r2SCAN+rVV10 run on cubic NdNaCs2Br6 (Fm-3m) finished: cell volume per atom = 37 Å³ per atom
r²SCAN run on monoclinic Ti8C2N (C2/m) finished: second-order elastic constant C11 = 310 GPa, second-order elastic constant C12 = 80.9 GPa, second-order elastic constant C13 = 93.8 GPa, second-order elastic constant C22 = 339 GPa, second-order elastic constant C23 = 87.6 GPa, second-order elastic constant C33 = 283 GPa
MS-PBEl run on orthorhombic Ir2TiB4 (Immm) (remark: doubtful: it includes the strain energy of another functional's geometry) finished: heat of formation = -0.5 eV/atom
r2SCAN+U run on cubic TaCoSr2O6 (Fm-3m), (110) face, terminated by a half layer of O over Sr2CoTaO2 finished: out-of-plane displacement of outer oxygen atoms (positive away from the slab centre) = -0.29 Å
r²SCAN run on orthorhombic Na3AsOS3 (Cmc2_1) finished: non-SOC r2SCAN band gap = 2.67 eV
HSE06 + spin-orbit coupling run on tetragonal AgBaSF (P4/nmm), n-type conduction finished: peak τ-scaled power factor σS²/τ at 300 K = 2.5 ×10¹⁰ W/(m K² s), peak τ-scaled power factor σS²/τ at 600 K = 6.7 ×10¹⁰ W/(m K² s), peak τ-scaled power factor σS²/τ at 900 K = 11 ×10¹⁰ W/(m K² s)
GGA-PBEsol run on hexagonal CuMgP (P6_3mc) finished: elastic Debye temperature θ_D = 427.5 K
r²SCAN run on orthorhombic CuSeO4 (C222_1) finished: conduction-band density-of-states effective mass = 8.2 m_e, effective conduction band density of states (300 K) = 5.9e+20 cm^-3, energy separation to the next conduction band of the same spin = 0.00 eV, E_CBM(opposite spin) − E_CBM = 1.83 eV, hole effective mass m_h* = 4.2 m_e, m_dh* = 3.2 m_e
r2SCAN+rVV10 run on monoclinic PmNaBr4 (P2/m) finished: electron m* (∥ b) = 0.43 m_e, conduction-band effective mass 4° off the bc-plane normal = 6.1 m_e
r2SCAN+U run on Ba3CaCo2O8 (P-3m1) finished: net magnetic moment μ = 0.0 μ_B/atom
r²SCAN run on monoclinic Y6Dy9H4O15F11 (Cm) finished: shear modulus of elasticity = 72 GPa, Young modulus = 186 GPa
PBE0 run on wurtzite AlN (P6_3mc), pair made of boron at the aluminum position and interstitial nitrogen (remark: the host may rearrange around B_Al–N_i(-3); B_Al–N_i(-3) may not be converged) finished: (-/3-) CTL above the VBM = 5.49 eV
r²SCAN run on cubic Al5AgS8 (F-43m) finished: bulk modulus B = 92 GPa
rMS-RPBEl run on Ag5Pd5Sn2 (Pmma), 2 + 2 superlattice (remark: doubtful: it includes the strain energy of another functional's geometry) finished: heat of formation = -0.2 eV/atom
r²SCAN run on a-ZrO2–crystalline MoTaN2 interface, interfacial oxygen 4.5 nm⁻² (remark: a learned potential made the glass) finished: Φ_m of the separated electrode = 6.037 eV
r²SCAN run on orthorhombic VCaNaO4 (Cmcm) (remark: has imaginary modes; without LO-TO splitting) finished: highest phonon wavenumber at q = 0 (without LO–TO splitting) = 887 cm^-1
r2SCAN+rVV10 shifted to the HSE06 gap run on CsSr2PuCl8 (Pmmm) finished: refractive index n along [100] at λ = 589 nm = 1.68, index of refraction for b-polarized light (589 nm) = 1.70, index of refraction for c-polarized light (589 nm) = 1.69
r²SCAN run on orthorhombic Mn2C (Pnnm) finished: density ρ = 6.39 g/cc
r2SCAN+U+rVV10 run on trigonal MnMgBr6 (P-31m) finished: Curie temperature T_C = 37 K, magnetic ordering temperature in the mean-field approximation = 49 K, Weiss temperature = 49 K, magnon bandwidth W = 13 meV, spin-wave stiffness constant D = 61 meV Å², A_exch = 0.32 pJ/m
HISS run on orthorhombic Zn2GeO4 (Imma) finished: cell volume per atom = 10 Å³ per atom [experiment: Zn2GeO4 (R-3): volume = 13.41 Å³/atom (diffraction)]
r²SCAN run on monoclinic Bi2Sr2O2S3 (C2/m) finished: calculated minimum vertical gap between the valence and conduction bands = 1.88 eV, calculated E_g^SOC = 1.32 eV
r²SCAN run on cubic Co6Y12Ge (Im-3) finished: cell volume per atom = 24 Å³ per atom
r2SCAN+rVV10 with HSE06 band edges run on TiO2(101) [I4_1/amd]/Ba3SiO5(112) [I4/mcm], coincidence cell 2 finished: ΔE_v (TiO2 relative to Ba3SiO5) = -2.35 eV, ΔE_c (TiO2 relative to Ba3SiO5) = -3.70 eV
HSE run on amorphous O-Al-Mg (28.6 at.% Al and 14.3 at.% Mg, balance O), titanium at the magnesium position, mean over sites (remark: this method failed its lab check; a learned potential made the glass) finished: effective correlation energy U for charge state +1 = 1.73 eV
DFT-LDA run on orthorhombic VMoW2Se8 (Pmm2), niobium at the tungsten position (site 2 of 2), 1 in 4 (remark: doubtful: it includes the strain energy of another functional's geometry) finished: substitutional energy = -1.0 eV
r2SCAN+rVV10 run on amorphous TiTeOx (Ti:Te = 13:87) (remark: a learned potential made the glass; this method failed its lab check; its conductivities tend to be low) finished: κ at 300 K in the Allen-Feldman model = 0.568 W/(m K), thermal diffusivity κ/(ρc) at 300 K = 0.268 mm²/s
DFT-LDA run on trigonal Mo3NbCN3 (P3m1), +2.4% biaxial strain in the (0001) plane finished: D(E) averaged from about 0.2 eV below to about 0.2 eV above E_F = 0.371 states/eV per atom
r²SCAN run on cubic IrTiLiSi (F-43m) finished: conduction-band density-of-states effective mass = 1.5 m_e, effective conduction band density of states (300 K) = 4.5e+19 cm^-3, ΔE to next CB = 0.79 eV, hole effective mass m_h* = 0.99 m_e, m_dh* = 4.4 m_e, VB effective density of states at 300 K = 2.3e+20 cm^-3
r²SCAN run on hexagonal ZnNb4C2Sb (P-6m2) finished: imaginary part of the interband dielectric function at 0.5 eV = 52, imaginary part of the interband dielectric function at 0.75 eV = 53, imaginary part of the interband dielectric function at 1 eV = 43, imaginary part of the interband dielectric function at 1.25 eV = 35, imaginary part of the interband dielectric function at 1.5 eV = 30, imaginary part of the interband dielectric function at 2 eV = 21
r²SCAN run on LiSc3Ru2 (P4/mmm) finished: heat of formation = -0.5 eV/atom
r2SCAN+U run on orthorhombic Cr5Sr9O18 (Cmc2_1) finished: bulk modulus B = 117 GPa
HSE run on tetragonal NiCaCN (P4/nmm), (100) face, 5.1 Å film (remark: doubtful: it includes the strain energy of another functional's geometry) finished: surface energy = 1.4 J/m^2